Calculated properties

Crystal & Symmetry & System & measured & Method & Remark & Calculated band gap [eV] \\
\hline
TlHg2PdBr8 & P-1, No. 2 & - & - & HSE06 & - & 0.7 \\
Pu4BiSb3 & Pm-3m & - & - & HSE06 & - & 0.0 \\
CuCdAlTe3 & Cm, No. 8 & - & - & HSE06 & - & 1.5 \\
AgInI4 & I-4, No. 82 & - & - & PBE0 & - & 3.9 \\
LaNb2N4 & Cmcm, No. 63 & - & - & HSE06 & - & 0.0 \\
wurtzite-stannite Li2CdGeS4 & - & structure from r2SCAN relaxation & band gap = 3.15 eV & HSE06 & - & 3.5 \\
Tl5NpO6 & C2/m, No. 12 & - & - & HSE06 & - & 2.1 \\
Ba2Ir9Al9 & Amm2, No. 38 & - & - & r²SCAN+rVV10 & - & 0.0 \\
Mg2HgZnS4 & P3m1, No. 156 & - & - & DD-PBE0 & - & 2.5 \\
Ca3Mg2Ag & P4/mmm, No. 123 & (110) face, film 7.9 angstroms in thickness & - & HSE06 & - & 0.0 \\
Li2PbGeS4 & I-42m & - & band gap = 2.41 eV (tetragonal) & PBEsol & - & 2.1 \\
BaNdAlO4 & I4mm, No. 107 & - & - & r²SCAN & 4f levels left out & 3.4 \\
La2MgVN & P4/mmm & - & - & r²SCAN & - & 0.0 \\
MgCd3Te4 & P-43m, No. 215 & - & - & evGW0 & - & 2.4 \\
CuPt-ordered GaAlAs2 & - & +1.5% equibiaxial strain in (0001), other strain components zero & - & PBEsol & - & 0.5 \\
hexagonal close-packed lutecium & - & - & band gap = 0 eV (a metal, no gap) & HSE06 & - & 0.0 \\
CoNiSi2 & P2_1/m, No. 11 & superlattice with 1/1 periodicity & - & HSEsol & - & 0.0 \\
K2ZnGeS4 & I-4 & - & - & HSE06 & - & 3.6 \\
Ba3Y2MoO9 & P-3m1, No. 164 & - & - & r²SCAN & - & 2.2 \\
RbAsIF3 & P-1, No. 2 & - & - & r²SCAN & - & 3.8 \\
hafnium digermanide & Cmcm, No. 63 & (110) face, film 14.7 angstroms in thickness & bulk HfGe2 (Cmcm): band gap = 0 eV (a metal, no gap) & HSE06 & - & 0.0 \\
CsPuP2S7 & P21/c & - & - & HSE06 & - & 3.2 \\
Au3SbS3 & R3c, No. 161 & - & - & HSE06 & - & 2.0 \\
LiVOsSn & F-43m, No. 216 & - & - & PBEsol+DMFT & - & 0.0 \\
CrAu8Ga2 & C2/m, No. 12 & - & - & r²SCAN & - & 0.0 \\
CsCdScSe3 & P21/m & - & - & r²SCAN+rVV10 & - & 2.1 \\
La2AlCrO6 & P2_1/c, No. 14 & - & - & HSE06 & - & 4.4 \\
potassium hexabromopalladate & Fm-3m, No. 225 & - & - & HSE06 & - & 1.2 \\
Na2ZnTi3O8 & R3m & - & - & HSE06 & - & 4.2 \\
C6H14Mn2N2O10P2 & P2_1/c, No. 14 & - & - & HSE06 & - & 3.8 \\
TiVMo2O6 & R3, No. 146 & +2% axial strain in the [0001] direction & - & PBEsol+DMFT & - & 0.0 \\
orthorhombic yttrium monoaluminate & - & - & - & G0W0 with spin-orbit coupling & - & 8.3 \\